Simulation summary

| Compound | Space group | Method | Result | experiment |
|---|---|---|---|---|
| α-Ta | - | PBEsol | coefficient of linear expansion at 300 K averaged over the three principal axes 6.786 10⁻⁶/K; Grüneisen coefficient at a temperature of 300 K 1.809; isobaric heat capacity at 300 K 25.44 J/(mol K); S at 298.15 K 41.20 J/(mol K) | linear thermal expansion coefficient = 6.5 10⁻⁶/K (300 K, experiment column), Grüneisen parameter = 1.68, heat capacity = 25.3 J/(mol K) (273 to 373 K, mean over range), standard entropy = 41.5 J/(mol K) (298.15 K, evaluated compilation) |
| InP | - | PET-OMAD-S (machine-learned potential) | coefficient of linear expansion at 300 K averaged over the three principal axes 3.995 10⁻⁶/K; Grüneisen coefficient at a temperature of 300 K 0.518; isobaric heat capacity at 300 K 45.26 J/(mol K); S at 298.15 K 64.14 J/(mol K) | linear thermal expansion coefficient = 4.6 10⁻⁶/K (sphalerite, 300 K), Grüneisen parameter = 0.6 (high-temperature value, thermal expansion), heat capacity = 45.44 J/(mol K) (cubic), standard entropy = 59.8 J/(mol K) (298 K) |
| rock salt ScN | - | PBEsol | coefficient of linear expansion at 300 K averaged over the three principal axes 7.644 10⁻⁶/K; Grüneisen coefficient at a temperature of 300 K 1.756; isobaric heat capacity at 300 K 38.04 J/(mol K); S at 298.15 K 29.70 J/(mol K) | linear thermal expansion coefficient = 8.4 10⁻⁶/K (face-centred cubic, 293 to 1343 K), heat capacity = 37.1 J/(mol K) (298.15 K), standard entropy = 29.7 J/(mol K) (cubic, 298 K) |
| K4ZnAs2 | #166 | PBEsol | coefficient of linear expansion at 300 K averaged over the three principal axes 26.76 10⁻⁶/K; in-plane (⊥ c) coefficient of linear thermal expansion at 300 K 34.19 10⁻⁶/K; linear thermal expansivity along c at 300 K 11.88 10⁻⁶/K; Grüneisen coefficient at a temperature of 300 K 1.170; isobaric heat capacity at 300 K 174.51 J/(mol K); S at 298.15 K 316.26 J/(mol K) | - |
| Ga | Cmce | PBEsol | coefficient of linear expansion at 300 K averaged over the three principal axes 18.99 10⁻⁶/K; Grüneisen coefficient at a temperature of 300 K 1.654; isobaric heat capacity at 300 K 24.84 J/(mol K); S at 298.15 K 40.72 J/(mol K) | linear thermal expansion coefficient = 18 10⁻⁶/K (orthorhombic (oC8), 298 K), Grüneisen parameter = 1.5 (orthorhombic, 293 K, approximate), heat capacity = 26.07 J/(mol K) (A11), standard entropy = 41 J/(mol K) (298 K) |
| AlB2-type YB2 | - | PBEsol | coefficient of linear expansion at 300 K averaged over the three principal axes 5.907 10⁻⁶/K; Grüneisen coefficient at a temperature of 300 K 1.202; isobaric heat capacity at 300 K 54.75 J/(mol K); S at 298.15 K 45.99 J/(mol K) | linear thermal expansion coefficient = 9.4 10⁻⁶/K (in the basal plane, 300 to 900 K) |
| MgO | - | PBEsol | coefficient of linear expansion at 300 K averaged over the three principal axes 10.73 10⁻⁶/K; Grüneisen coefficient at a temperature of 300 K 1.570; isobaric heat capacity at 300 K 37.70 J/(mol K); S at 298.15 K 27.48 J/(mol K) | linear thermal expansion coefficient = 13.5 10⁻⁶/K (approximate), Grüneisen parameter = 1.523 (periclase), heat capacity = 37.2 J/(mol K) (298 K, microcrystal), standard entropy = 27 J/(mol K) (298.15 K, evaluated compilation) |
| W | Im-3m | PBE | coefficient of linear expansion at 300 K averaged over the three principal axes 4.657 10⁻⁶/K; Grüneisen coefficient at a temperature of 300 K 1.726; isobaric heat capacity at 300 K 24.25 J/(mol K); S at 298.15 K 33.58 J/(mol K) | linear thermal expansion coefficient = 4.5 10⁻⁶/K (fiber), Grüneisen parameter = 1.62 (bcc), heat capacity = 25.4 J/(mol K) (bcc, 273 to 373 K), standard entropy = 32.65 J/(mol K) (bcc, 298 K) |
| HfZrC2 | P4/mmm | PET-OMAD-S (machine-learned potential) | coefficient of linear expansion at 300 K averaged over the three principal axes 5.205 10⁻⁶/K; Grüneisen coefficient at a temperature of 300 K 1.380; isobaric heat capacity at 300 K 76.92 J/(mol K); S at 298.15 K 76.16 J/(mol K) | - |
| B2 NiGa | Pm-3m | PBEsol | coefficient of linear expansion at 300 K averaged over the three principal axes 16.77 10⁻⁶/K; Grüneisen coefficient at a temperature of 300 K 2.647; isobaric heat capacity at 300 K 49.84 J/(mol K); S at 298.15 K 69.56 J/(mol K) | linear thermal expansion coefficient = 15.7 10⁻⁶/K (293 K, provisional recommended values) |
| Cu3Au-type Cu3Pt | - | PET-OMAD-S (machine-learned potential) | coefficient of linear expansion at 300 K averaged over the three principal axes 13.68 10⁻⁶/K; Grüneisen coefficient at a temperature of 300 K 2.370; isobaric heat capacity at 300 K 97.64 J/(mol K); S at 298.15 K 139.68 J/(mol K) | - |
| Nb | Im-3m | PBE | coefficient of linear expansion at 300 K averaged over the three principal axes 7.501 10⁻⁶/K; Grüneisen coefficient at a temperature of 300 K 1.696; isobaric heat capacity at 300 K 25.20 J/(mol K); S at 298.15 K 36.29 J/(mol K) | linear thermal expansion coefficient = 7.1 10⁻⁶/K (295 K), Grüneisen parameter = 1.6 (bcc, 293 K), heat capacity = 24.7 J/(mol K) (single crystal, 298 K), standard entropy = 36.4 J/(mol K) (298.15 K, evaluated compilation) |
| A15 Mo3Ge | #223 | PET-OMAD-S (machine-learned potential) | coefficient of linear expansion at 300 K averaged over the three principal axes 6.389 10⁻⁶/K; Grüneisen coefficient at a temperature of 300 K 1.723; isobaric heat capacity at 300 K 93.24 J/(mol K); S at 298.15 K 113.00 J/(mol K) | - |
| rutile GeO2 | #136 | PBEsol | coefficient of linear expansion at 300 K averaged over the three principal axes 5.593 10⁻⁶/K; Grüneisen coefficient at a temperature of 300 K 1.224; isobaric heat capacity at 300 K 52.38 J/(mol K); S at 298.15 K 42.33 J/(mol K) | linear thermal expansion coefficient = 4.51 10⁻⁶/K (tetragonal, 300 K, directional average), Grüneisen parameter = 1.166 (rutile, 293 K, thermal, from Hill average bulk modulus, ultrasonic pulse), heat capacity = 50.166 J/(mol K) (crII, 298.15 K), standard entropy = 9.5 cal/(mol K) (tetragonal, 298 K) |
| ordered Mg2Sn0.75Si0.25 | #221 | PBEsol | coefficient of linear expansion at 300 K averaged over the three principal axes 15.76 10⁻⁶/K; Grüneisen coefficient at a temperature of 300 K 1.402; isobaric heat capacity at 300 K 71.37 J/(mol K); S at 298.15 K 96.75 J/(mol K) | - |
| ZnAlInSe4 | #82 | PET-OMAD-S (machine-learned potential) | coefficient of linear expansion at 300 K averaged over the three principal axes 10.62 10⁻⁶/K; Grüneisen coefficient at a temperature of 300 K 0.748; isobaric heat capacity at 300 K 164.92 J/(mol K); S at 298.15 K 256.62 J/(mol K) | - |